Calculated properties

[r²SCAN+U] MnSr2O4 (P21/c): average QTAIM charge of Sr = 1.62 e, average QTAIM charge of Mn = 1.80 e, average QTAIM charge of O = -1.26 e
[r²SCAN+SOC] Pb2CaTe3 (P-3m1): calculated direct band gap = 0.575 eV
[r²SCAN] Sc6As2P3S (C2/m): average QTAIM charge of Sc = 1.70 e, average QTAIM charge of As = -1.68 e, average QTAIM charge of P = -1.79 e, average QTAIM charge of S = -1.47 e
[r²SCAN] double perovskite Cs2AgInF6 (Fm-3m): per-atom electron population of the occupied In(5p) states = 0.6, barycentre of the filled part of the In 5p band referenced to the valence band edge Ev = -4.91 eV, per-atom electron population of the occupied F(2p) states = 5.7, barycentre of the filled part of the F 2p band referenced to the valence band edge Ev = -3.38 eV
[r²SCAN] CaNpRh5P2 (P4/mmm): net magnetization = 0.0 Bohr magnetons per atom
[r²SCAN+rVV10 shifted to the HSE06 gap] Mg3PbBr8 (R-3m): ordinary index no at 589 nm (E ⊥ c) = 2.02, n (E ∥ c, λ = 589 nm) = 1.95
[AM05+U] Mg3Mn3Se4Te2 (P3m1), +2% biaxial strain in the (0001) plane (remark: not the ground state): net magnetization = 1.2 Bohr magnetons per atom
[MACE-MPA-0 (machine-learned potential)] AuLaSi (P63mc) (remark: doubtful; without LO-TO splitting): top zone-centre optical mode = 237 1/cm
[r²SCAN] CaC2 (C2/m): high-frequency dielectric constant ε∞ (r2SCAN) = 7.53
[r²SCAN with HSE06 band edges] InSbO4 (P21/c), In on Sb's site, in the growth that favours it most (remark: further charges may be stable): defect formation energy with EF halfway between the VBM and CBM = 3.61 eV
[PET-OMat-S (machine-learned potential)] AlCuPd2 (Cmmm): formation energy per atom = -0.6 eV per atom
[r²SCAN] Sn3IrNi4La2 (P-4m2): La 5d projected DOS at the Fermi level (states/eV per La atom) = 0.64, La 4f projected DOS at the Fermi level (states/eV per La atom) = 0.080, Ni 3d projected DOS at the Fermi level (states/eV per Ni atom) = 0.84, Ir 5d projected DOS at the Fermi level (states/eV per Ir atom) = 1.45, Sn 5s projected DOS at the Fermi level (states/eV per Sn atom) = 0.054, Sn 5p projected DOS at the Fermi level (states/eV per Sn atom) = 0.44
[HSE06] Pd2Sr3O5 (Immm): calculated bandgap = 1.5 eV
[r²SCAN] NbCaO4 (P-1): ωLO,max = 871 1/cm
[r²SCAN+U] Mo2O3 (R-3c), absolute temperature 600 K: frequency at 50% cumulative lattice thermal conductivity for 100 nm grains = 98 1/cm, frequency at 90% cumulative lattice thermal conductivity for 100 nm grains = 217 1/cm
[r²SCAN] W4Na2O13 (C2/m): E above hull = 6 meV per atom, cohesive energy Ec = 6.06 eV per atom, mass per unit volume = 6.29 g/cm3, formation energy per atom including spin-orbit coupling = -2.315 eV per atom; vs experiment: W4Na2O13 (P-1): formation enthalpy -4311 kJ/mol
[r²SCAN] WHfO4 (P21/c): formation energy per atom = -2.8 eV per atom
[vdW-DF3-opt2] demicheleite-(Br) (BiSBr) (Pnma): calculated bandgap = 1.8 eV; vs experiment: band gap 1.95 eV (experimental value quoted from Springer Materials)
[PBEsol] TiTa4Re5 (P4/mmm): C33 = 494.5 GPa, C44 = 121.7 GPa, ν_VRH = 0.296, longitudinal wave velocity of the polycrystalline aggregate = 5.102 km/s, vt (polycrystal) = 2.745 km/s, Debye temperature from elastic constants = 364.2 K
[r²SCAN+rVV10] Np2Ac5S12 (C2/m): E above hull = 134 meV per atom, cohesive energy Ec = 5.68 eV per atom, mass per unit volume = 5.90 g/cm3, formation energy per atom including spin-orbit coupling = -2.206 eV per atom
[r²SCAN] CdSbS2Br (C2/m): m*h,b = 0.80 m₀, hole effective mass at 2 degrees from the direction perpendicular to the bc plane = 1.4 m₀, hole band mass in a direction inclined at 2° to [001] = 7.3 m₀
[r²SCAN+rVV10 with HSE06 band edges] InMgCuTe3 (Cm), V_Cu, at the chemical potential limit most favorable to the defect (remark: further charges may be stable): defect formation energy ΔHD,q (q = -1, EF = EV) = 0.78 eV
[HSE06 with spin-orbit coupling] Ra5Pb2Te4 (R-3m): minimum direct gap minus fundamental gap from HSE06 with spin-orbit coupling = 0.09 eV, spin–orbit lowering of the HSE06 gap Eg = -0.26 eV, HSE06 gap w/o SOC = 0.00 eV
[r²SCAN] AlCo2Sc6 (Immm): average QTAIM charge of Sc = 1.18 e, average QTAIM charge of Co = -2.42 e, average QTAIM charge of Al = -2.27 e